The element praseodymium (Pr) has an electron affinity of 11 kJ/mol. In the gas phase, tellurium (Te) has an electron affinity of 190 kJ/mol as a free atom. For zirconium (Zr), the electron affinity is 42 kJ/mol. The electron affinity of gold (Au) is 223 kJ/mol. Gallium (Ga)'s electron affinity is 29 kJ/mol. Boron (B) has an electron affinity of 27 kJ/mol. Nickel (Ni) has an electron affinity of 112 kJ/mol. The electron affinity of lanthanum (La) is 54 kJ/mol. Nitrogen (N) has no positive electron affinity: its atomic anion is unbound. What is the electron affinity of radon (Rn)? It is zero or negative, since the atom doesn't bind an extra electron.